Calculated properties

Y3Sc3In2N8 in P2/m by WC → theoretical band-gap energy 0.72 eV
Li3TeSe3Cl in No. 160 by DFT-HSE06 → theoretical band-gap energy 2.57 eV
CrB-type YGe in Cmcm, -1.2% uniaxial strain along [100] by r2SCAN+SOC → theoretical band-gap energy 0.00 eV [experiment: unstrained YGe (Cmcm): band gap 0 eV (metallic, no gap)]
In4Se5S3 in Cm, Cm order with 33% unlike pairs by DFT (LDA) (remark: doubtful: the gap is so narrow that the bands may be crossed or inverted) → theoretical band-gap energy 0.13 eV
Hf2TiSiC4 in No. 156, ordered, space group P3m1, 20% unlike pairs by evGW0@r2SCAN → theoretical band-gap energy 1.26 eV
RbHoSeS in No. 160 by DFT-HSE06 (remark: 4f levels left out) → theoretical band-gap energy 2.85 eV
YMoN3 in Ama2 by DFT-HSE06 → theoretical band-gap energy 2.02 eV
BaAu5Ga3 in No. 63 by DFT-r2SCAN → theoretical band-gap energy 0.00 eV
Pd5Ag2Te in No. 107, uniaxially strained by +1.2% along [001] by DFT-HSE06 → theoretical band-gap energy 0.00 eV
AuSn2SeS3 in No. 166 by DFT-HSE06 → theoretical band-gap energy 0.49 eV
TlInSe in No. 12 by SCAN → theoretical band-gap energy 0.00 eV
LaTmS3 in No. 62 by DFT-HSE06 (remark: 4f levels left out) → theoretical band-gap energy 1.60 eV [experiment: band gap 1.6 eV (diffuse reflectance)]